DFT results

compound & space group & case & expt. & functional & remark & result \\
\hline
ZnMn2FeF8 & Immm & - & - & PBE & - & largest atomic moment 4.17 μB; magnetisation 0.45 T; lead of parallel spins over the best other order -41 meV per magnetic atom \\
nickeline (nickel arsenide) & P6$_{3}$/mmc & biaxially strained by +2% in the (0001) plane, cell otherwise fixed & unstrained NiAs (niccolite, P63/mmc): resistivity = 200 μΩ cm (natural mineral sample) & PBEsol & - & phonon-limited resistivity at 300 K 19.7 μΩ cm \\
NaLi$_{2}$TaO$_{4}$ & Pmn2$_{1}$ & - & - & HSE06 & - & computed least direct gap 6.52 eV \\
Rb$_{2}$CuI$_{3}$ & Pnma & - & - & HSEsol & - & computed band gap 3.54 eV \\
Sr$_{7}$Co$_{2}$O$_{10}$ & Immm & double counting: following, kelvin: 600 & - & PBEsol+DMFT at 600 K & - & magnetic ions' share of the states at the poorer edge of the gap by DMFT, taken as 0 if there is no gap or a wide band sets it 66 % \\
GaBAs2 & P-4m2 & -2.4% biaxial strain in the (001) plane & - & HSE06 & - & computed band gap 0.85 eV \\
Cs$_{3}$PdCl & R3c & - & - & r2SCAN+rVV10 & - & formation energy -0.82 eV/atom \\
Rb$_{2}$MnO$_{3}$ & Cmcm & - & - & r2SCAN+U & - & net magnetic moment 0.00 μB/atom \\
Th$_{2}$PoTe & Fm$\bar{3}$m & - & - & r2SCAN+rVV10 & - & net magnetic moment 0.00 μB/atom \\
LuBiCl$_{6}$ & R$\bar{3}$ & - & - & r2SCAN+rVV10 & - & formation energy -1.90 eV/atom \\
Sr$_{2}$Fe$_{6}$O$_{11}$ & P1 & - & - & r2SCAN+U & - & density 4.44 g/cm³; energy above competing phases 16 meV/atom \\
infinite-layer LaNiO$_{2}$ & - & double counting: fixed, kelvin: 600 & - & PBEsol+DMFT at 600 K with a fixed double counting, paramagnetic & - & paramagnet's gap by DMFT 0.0 eV; paramagnet's largest lasting local moment along one axis by DMFT 0.8 μB; largest instantaneous local moment along one axis by DMFT 1.15 μB \\
Li$_{4}$Pb & R$\bar{3}$m & - & - & r2SCAN & - & density 4.18 g/cm³; cohesive energy 2.17 eV/atom; states at Fermi level 0.20 per eV per atom \\
cadmium polonide (CdPo) & F$\bar{4}$3m & - & - & mBJ & - & computed excess of the least direct gap over the band gap in mBJ 0.00 eV \\
B2 ScAg & Pm-3m & - & volume = 19.86 Å³/atom (diffraction) & PBEsol & - & volume 19.3 Å³/atom \\
Y3Ni2Ru4Sn5 & Immm & - & - & r2SCAN & - & net magnetic moment 0.00 μB/atom \\
potassium chromium trifluoride (KCrF$_{3}$) & P4/mmm & - & KCrF3 (I4/mcm): volume = 14.69 Å³/atom (diffraction) & r2SCAN+U & - & volume 14.5 Å³/atom \\
NbC & P63/mmc & - & NbC (Fm-3m): volume = 11.16 Å³/atom (diffraction) & MACE-MPA-0 (machine-learned potential) & - & volume 13.2 Å³/atom \\
RbNi$_{4}$O$_{8}$ & C2/m & - & - & r2SCAN+rVV10 & the magnetic order is undecided & largest atomic moment 0.79 μB; magnetisation 0.06 T; size of the spin polarisation at Fermi level 28 %; lead of parallel spins over the best other order 2 meV per magnetic atom \\
V$_{4}$Rh$_{7}$Ga$_{4}$ & P$\bar{4}$3m & - & - & r2SCAN & - & largest atomic moment 1.48 μB; magnetisation 0.00 T; size of the spin polarisation at Fermi level 0.0 %; lead of parallel spins over the best other order -43 meV per magnetic atom \\
wurtzite zinc sulfide & P6$_{3}$mc & under biaxial strain of +1.5% in the (0001) plane & unstrained ZnS (P63mc): volume = 19.81 Å³/atom (diffraction) & PET-OMat-S (machine-learned potential) & - & volume 20.7 Å³/atom \\
CaMg2As2 & P-3m1 & at 1 GPa & - & GW (G₀W₀@PBE) & - & computed band gap 1.98 eV \\
GaB2N2P & P3m1 & - & - & PBEsol & doubtful & mean electronic relative permittivity 7.197; long-wavelength refractive index (mean over directions) 2.683 \\
Mn2MoO4 & P4122 & - & - & r2SCAN+U & - & density 5.22 g/cm³ \\